Simulation summary

r²SCAN run on CaCo2RhSi2 in Imma, orthorhombic finished: formation energy relative to the convex hull = 50 meV per atom, atomization energy per atom = 5.00 eV atom⁻¹, density of states at the Fermi level = 0.48 per eV per atom, band value of the electronic specific heat coefficient = 6.72 mJ/(mol K²), ρ_calc = 6.17 g/cm³
r²SCAN run on BaMg6Ag2 in P4/mmm finished: formation energy relative to the convex hull = 46 meV per atom, atomization energy per atom = 2.12 eV atom⁻¹, density of states at the Fermi level = 0.46 per eV per atom, band value of the electronic specific heat coefficient = 9.81 mJ/(mol K²), ρ_calc = 3.70 g/cm³
r²SCAN run on B33 HfNi finished: formation energy relative to the convex hull = 0.0 meV per atom, atomization energy per atom = 6.01 eV atom⁻¹, density of states at the Fermi level = 0.56 per eV per atom, band value of the electronic specific heat coefficient = 2.66 mJ/(mol K²), ρ_calc = 12.32 g/cm³, DFT+SOC formation energy = -0.509 eV atom⁻¹; vs measured: formation enthalpy = -96.6 kJ/mol (298 K, direct synthesis calorimetry)
r²SCAN run on Zr6FeAs2 in P-62m finished: formation energy relative to the convex hull = 49 meV per atom, atomization energy per atom = 5.66 eV atom⁻¹, density of states at the Fermi level = 0.65 per eV per atom, band value of the electronic specific heat coefficient = 13.68 mJ/(mol K²), ρ_calc = 7.10 g/cm³
r²SCAN run on LaMg2PtGe in I4mm finished: formation energy relative to the convex hull = 0.0 meV per atom, atomization energy per atom = 4.23 eV atom⁻¹, density of states at the Fermi level = 0.35 per eV per atom, band value of the electronic specific heat coefficient = 4.15 mJ/(mol K²), ρ_calc = 6.93 g/cm³, DFT+SOC formation energy = -0.833 eV atom⁻¹
r²SCAN run on YFe4Si in Cmmm, orthorhombic finished: formation energy relative to the convex hull = 57 meV per atom, atomization energy per atom = 4.82 eV atom⁻¹, density of states at the Fermi level = 0.50 per eV per atom, band value of the electronic specific heat coefficient = 7.02 mJ/(mol K²), ρ_calc = 6.46 g/cm³
r²SCAN run on Ti4Pd2Zn in R-3m finished: formation energy relative to the convex hull = 54 meV per atom, atomization energy per atom = 4.45 eV atom⁻¹, density of states at the Fermi level = 0.59 per eV per atom, band value of the electronic specific heat coefficient = 9.80 mJ/(mol K²), ρ_calc = 7.17 g/cm³
r²SCAN run on SrCaGa2N2 in P4mm finished: formation energy relative to the convex hull = 50 meV per atom, atomization energy per atom = 3.95 eV atom⁻¹, density of states at the Fermi level = 0.16 per eV per atom, band value of the electronic specific heat coefficient = 2.34 mJ/(mol K²), ρ_calc = 4.72 g/cm³
r²SCAN run on LaRhTl in P-62m, hexagonal finished: formation energy relative to the convex hull = 0.0 meV per atom, atomization energy per atom = 4.47 eV atom⁻¹, density of states at the Fermi level = 0.76 per eV per atom, band value of the electronic specific heat coefficient = 5.37 mJ/(mol K²), ρ_calc = 10.42 g/cm³, DFT+SOC formation energy = -0.676 eV atom⁻¹
r²SCAN run on BaPdAgAu in R3m, rhombohedral finished: formation energy relative to the convex hull = 90 meV per atom, atomization energy per atom = 3.58 eV atom⁻¹, density of states at the Fermi level = 0.40 per eV per atom, band value of the electronic specific heat coefficient = 3.80 mJ/(mol K²), ρ_calc = 8.83 g/cm³, DFT+SOC formation energy = -0.470 eV atom⁻¹
r²SCAN run on Hf2Mn2In in Cmmm, orthorhombic finished: formation energy relative to the convex hull = 133 meV per atom, atomization energy per atom = 4.40 eV atom⁻¹, density of states at the Fermi level = 0.69 per eV per atom, band value of the electronic specific heat coefficient = 8.15 mJ/(mol K²), ρ_calc = 10.17 g/cm³, DFT+SOC formation energy = -0.087 eV atom⁻¹
r²SCAN run on V3WCr4 in P4/mmm, tetragonal finished: formation energy relative to the convex hull = 70 meV per atom, atomization energy per atom = 4.45 eV atom⁻¹, density of states at the Fermi level = 0.75 per eV per atom, band value of the electronic specific heat coefficient = 14.16 mJ/(mol K²), ρ_calc = 8.77 g/cm³, DFT+SOC formation energy = 0.048 eV atom⁻¹
r²SCAN run on Dy2Al in Pnma, orthorhombic finished: formation energy relative to the convex hull = 0.0 meV per atom, density of states at the Fermi level = 0.75 per eV per atom, band value of the electronic specific heat coefficient = 5.28 mJ/(mol K²), ρ_calc = 7.47 g/cm³
r2SCAN+U run on PrCu3Ru4O12 in Im-3, cubic finished: formation energy relative to the convex hull = 18 meV per atom, density of states at the Fermi level = 0.28 per eV per atom, band value of the electronic specific heat coefficient = 13.2 mJ/(mol K²), ρ_calc = 7.33 g/cm³, total magnetic moment without the 4f contribution = 8 μB per formula unit
r²SCAN run on Ti6RuGa3 in P21/m finished: formation energy relative to the convex hull = 91 meV per atom, atomization energy per atom = 4.77 eV atom⁻¹, density of states at the Fermi level = 0.58 per eV per atom, band value of the electronic specific heat coefficient = 13.6 mJ/(mol K²), ρ_calc = 6.36 g/cm³
r2SCAN+rVV10 run on La8PtAs3Te4 in R-3m, rhombohedral finished: formation energy relative to the convex hull = 28 meV per atom, atomization energy per atom = 5.48 eV atom⁻¹, density of states at the Fermi level = 0.39 per eV per atom, band value of the electronic specific heat coefficient = 14.7 mJ/(mol K²), ρ_calc = 6.73 g/cm³, DFT+SOC formation energy = -1.783 eV atom⁻¹